Nitrogen has a first ionization energy of 14.53 eV. The element oxygen has a first ionization energy of 13.62 eV.